Simulation summary

According to DFT (PBEsol), fluorite-type HgF₂ has a B_0 of 102 GPa. In the lab, HgF2 (Fm-3m) shows a bulk modulus of 94.4 GPa (powder, high-pressure X-ray diffraction).

According to DFT (r2SCAN), Ni2CuZn (I-4m2) has a B_0 of 181 GPa.

According to PET-OMAD-S (machine-learned potential), cubic CaF₂ (No. 225) (pressurized to 8 GPa) has a B_0 of 117 GPa. Measurements on CaF2 (fluorite, Fm-3m) at ambient pressure find a bulk modulus of 86.3 GPa (298 K, adiabatic, from single-crystal constants).

At the r²SCAN+U level, orthorhombic perovskite CaCoO₃ shows a B_0 of 124 GPa.